DFT results

When CrGaO₈Pt₂ (space group Cmmm) is calculated with DFT (r2SCAN) (remark: without LO-TO splitting), the ω_max(Γ) is 762 cm⁻¹.
When K3AgCr2O8 (space group P-3m1) is calculated with DFT (r2SCAN) (remark: has imaginary modes; without LO-TO splitting), the ω_max(Γ) is 982 cm⁻¹.
We ran PET-OMat-S (machine-learned potential) on K2PdZn2Cl8 (space group C2/m) (remark: without LO-TO splitting) and found that its ω_max(Γ) is 359 cm⁻¹.
We ran DFT (r2SCAN) on BaO₆Sc₂Sr₂ (space group I4/mmm) (remark: has imaginary modes; without LO-TO splitting) and found that its ω_max(Γ) is 698 cm⁻¹.
We ran DFT (PBEsol) on Fe₄Ga₃Ge (space group P4/mmm) (remark: without LO-TO splitting) and found that its ω_max(Γ) is 262 cm⁻¹.
When HfO₂Sc₂ (space group Immm) is calculated with MACE-MPA-0 (machine-learned potential) (remark: without LO-TO splitting), the ω_max(Γ) is 401 cm⁻¹.
We ran PET-MAD-S 1.6 (machine-learned potential) on BaCu₂Rh (space group R3m) (remark: without LO-TO splitting) and found that its ω_max(Γ) is 230 cm⁻¹.
We ran DFT (LDA) on Al₂Cu₄Y₃ (space group C2/m) (remark: without LO-TO splitting) and found that its ω_max(Γ) is 321 cm⁻¹.
When Hf₃IrO₁₂Sr₄ (space group P-1) is calculated with PBEsol+U (remark: without LO-TO splitting), the ω_max(Γ) is 815 cm⁻¹.
When CaCrLaMoO₆ (space group Pc) is calculated with r2SCAN+U (remark: without LO-TO splitting), the ω_max(Γ) is 758 cm⁻¹.
We ran r2SCAN+U on ZnMnO3 (space group R-3) (remark: without LO-TO splitting) and found that its ω_max(Γ) is 679 cm⁻¹.
We ran DFT (r2SCAN) on As₂GaIn₄Sb₃ (space group R3m) (remark: without LO-TO splitting) and found that its ω_max(Γ) is 215 cm⁻¹.
When Pb5S3Se2 (space group R-3m) (-3% uniaxial strain along [0001]) is calculated with DFT (PBEsol) (remark: without LO-TO splitting), the ω_max(Γ) is 227 cm⁻¹.
We ran hybrid DFT (HSE06) on TeZn (space group P6₄22) (ε_biax = +1.2% in the (11-20) plane) (remark: without LO-TO splitting) and found that its ω_max(Γ) is 184 cm⁻¹. Experiment gives unstrained TeZn (zinc blende, F-43m) a highest zone-centre phonon of 177 cm⁻¹ (single crystal, 300 K, off-resonance Raman).
We ran DFT (r2SCAN) on Al₂GaSb₃ (space group C222₁) (remark: without LO-TO splitting) and found that its ω_max(Γ) is 335 cm⁻¹.
When CaMgPO4F (space group C2/c) (+2.25% shear strain between [100] and [010]) is calculated with DFT (PBEsol) (remark: without LO-TO splitting), the ω_max(Γ) is 1043 cm⁻¹.